Within r2SCAN, wurtzite BeSe is found to have an αe of 0.390, an electron-polaron binding energy Eb of 28 meV, a polaron effective mass m*p (electron) of 0.42 m₀, a hole Fröhlich coupling constant of 0.516, a binding energy of the hole polaron of 37 meV and a h⁺ polaron eff. mass of 0.88 m₀.
Mn6GeSi (P4/mmm) was studied in r2SCAN, where its largest local moment equals 3.55 μB, its spontaneous magnetization equals 0.263 T, its magnitude of the spin polarisation P at the Fermi energy equals 70 % and its lowest energy among non-FM spin configurations, referenced to FM equals -193 meV per magnetic atom.
CaLaFeVO6 (Pc, No. 7) was studied in r2SCAN+U, where its spacing between the uppermost valence band and the next one of like spin equals 1.06 eV.
Rb2Sb4O11 (C2/m, No. 12) was studied in r2SCAN, where its calculated energy gap equals 2.81 eV.
Within r2SCAN, Ba2SrWO6 (Fm-3m, No. 225) is found to have an incompressibility of 116 GPa.
Ba2PtIrO6 (C2/m, No. 12) was studied in r2SCAN, where its average Bader charge of Ba equals 1.59 e, its average Bader charge of Pt equals 0.97 e, its average Bader charge of Ir equals 2.14 e and its average Bader charge of O equals -1.05 e.
Within r2SCAN, MgHf2Mo (P4/mmm) is found to have a density of states at the Fermi energy of 0.72 per eV per atom.
BaSnF6 (Cmme, No. 67) was studied in r2SCAN (remark: has imaginary modes; without LO-TO splitting), where its highest-frequency Γ mode without LO–TO splitting equals 550 cm⁻¹.
Within r2SCAN+rVV10, (C4H8N10)Cl2·2H2O (P-1) is found to have an electron effective mass me* at 3° to [10−1] of 4.5 m₀ and an electron effective mass me* at 24° to [101] of 26 m₀.
WO3 (P212121, No. 19) was studied in r2SCAN, where its αe equals 1.94, its electron-polaron binding energy Eb equals 165 meV, its polaron effective mass m*p (electron) equals 1.2 m₀ and its mean polar LO phonon energy equals 84 meV.
Within r2SCAN, Ba2Ag3Sn6 (P-62m, No. 189) is found to have an average Bader charge of Ba of 1.26 e, an average Bader charge of Ag of -0.55 e and an average Bader charge of Sn of -0.14 e.
Within HSE06, YAlTe3 (Ama2, No. 40) is found to have a calculated energy gap of 1.62 eV.
ScMnCoSi2 (I-4m2, No. 119) was studied in r2SCAN, where its ωp equals 3.63 eV, its Fermi velocity vF (rms) equals 4.31 ×10⁵ m/s, its ρλ equals 18.0 ×10⁻¹⁶ Ω m², its min. plasma freq. equals 3.00 eV, its ωp,max equals 4.63 eV and its resistivity–mean free path product along the best axis equals 11.8 ×10⁻¹⁶ Ω m².
Mn2VSe3 (P21/m, No. 11) was studied in r2SCAN+rVV10, where its cell volume per atom equals 21.4 Å3/atom.
N on O's site next to interstitial Cu in alpha-Al2O3 (R-3c) was studied in HSE06, where its pair binding energy for (N_O–Cu_i)^••• from N_O^• + Cu_i^•• (positive if bound) equals 0.12 eV, its pair binding energy for (N_O–Cu_i)^•• from N_O^× + Cu_i^•• (positive if bound) equals 0.76 eV, its pair binding energy for (N_O–Cu_i)^• from N_O^× + Cu_i^• (positive if bound) equals 1.94 eV and its pair binding energy for (N_O–Cu_i)^× from N_O′ + Cu_i^• (positive if bound) equals 1.07 eV.
Within r2SCAN+U+rVV10, CrSbI6 (C2, No. 5) is found to have an effective mass of electrons of 1.90 m₀.
Within r2SCAN+U, CsUBr6 (R-3m) is found to have an electron effective mass mn* (density of states) of 9.4 m₀, an effective density of states in the conduction band at 300 K of 7.2e+20 per cm³, a gap to the next-higher conduction band in the same spin channel of 0.00 eV, a mh* of 1.5 m₀, a density-of-states mass md* for holes of 1.6 m₀ and an effective density of states at the valence band edge at 300 K of 5e+19 per cm³.
TiNbC2 (R-3m, No. 166) was studied in time-dependent r2SCAN, where its main peak position of the TDDFT energy-loss function equals 23.9 eV.
Rb2Cd3SnP4 (P-3m1) was studied in HSE06+D3, where its cell volume per atom equals 25.6 Å3/atom.
rhombohedral NaNiO2 was studied in PBEsol, where its DOS within ~0.2 eV of EF equals 0.573 states/eV per atom, its mean carrier speed at the Fermi energy equals 1.303 10⁵ m/s, its spin polarization around the Fermi energy equals 99.75 % and its max. atomic spin moment ms equals 0.725 μB. In experiments on NaNiO2 (monoclinic Jahn-Teller distorted layered structure, C2/m), the ordered moment is 1 μB (powder, for Ni, neutron diffraction).
Ga15AlMo8O48 (Fmm2, No. 42) was studied in r2SCANh, where its calculated electronic band gap Eg with SOC included equals 1.86 eV, its density ρ equals 5.92 g/cc and its energy relative to competing phases equals 81 meV/atom.
TlYSn2Br8 (P2/m) was studied in r2SCAN+rVV10, where its ΔE_hull equals 69 meV/atom, its atomization energy per atom equals 3.35 eV per atom, its density ρ equals 4.60 g/cc and its formation energy E_f calculated with spin–orbit coupling (SOC) equals -1.210 eV per atom.
Rb2KAgF6 (I4/m) was studied in r2SCAN, where its ΔE_hull equals 0.0 meV/atom, its atomization energy per atom equals 3.39 eV per atom and its density ρ equals 3.89 g/cc.
Within HSE06, xenotime YPO4 (I41/amd) is found to have a calculated energy gap of 7.87 eV. Measurements on it find an optical gap of 8.55 eV (powder, 7 K, exciton peak in VUV luminescence excitation spectrum).